compound; space group; method; isochoric heat capacity CV at T = 50 K [J/(mol K)]; isochoric heat capacity CV at T = 100 K [J/(mol K)]; isochoric heat capacity CV at T = 200 K [J/(mol K)]; isochoric heat capacity CV at T = 298 K [J/(mol K)]; isochoric heat capacity CV at T = 600 K [J/(mol K)]; isochoric heat capacity CV at T = 1000 K [J/(mol K)]; expt.
Ba3CaFe2O9; P6_3/mmc; r2SCAN+U; 63; 142; 248; 300; 351; 366; -
rock-salt indium monotelluride (InTe); -; r2SCAN+rVV10; 31.8; 44.2; 48.4; 49.2; 49.8; 49.8; InTe (I4/mcm): heat capacity 50.68 J/(mol K) (298.15 K, adiabatic calorimetry)
uranyl chloride (UO2Cl2); Pnma; DFT-r2SCAN; 34.0; 67.5; 95.5; 106.0; 118.0; 122.0; heat capacity 107.9 J/(mol K) (298.15 K, evaluated compilation)
Li6UO6; R-3m; DFT-r2SCAN; 20; 69; 176; 237; 298; 315; -
C2H5CdN3O5S; P-1; r2SCAN+rVV10; 53; 104; 158; 204; 298; 352; -
magnesium germanium nitride (MgGeN2); Cm; DFT-r2SCAN; 4.8; 20.4; 49.2; 68.0; 89.6; 96.0; -
V3As2O9; P4bm; r2SCAN+U+rVV10; 36; 101; 197; 253; 316; 336; -
ScNiSi; Pnma; DFT-r2SCAN; 10.5; 34.8; 59.1; 66.9; 72.6; 74.1; -
ZnScCrS4; Imma; DFT-r2SCAN; 27.3; 79.1; 136.5; 155.4; 169.4; 172.9; -
CdGa4As4Se; R3m; DFT-r2SCAN; 76; 155; 217; 234; 245; 248; -
Ba3Cu2RuO9; P-3m1; DFT-r2SCAN; 61; 160; 276; 321; 360; 369; -
AgSbTeO6; P-31c; DFT-r2SCAN; 36.9; 72.9; 130.5; 166.5; 206.1; 217.8; -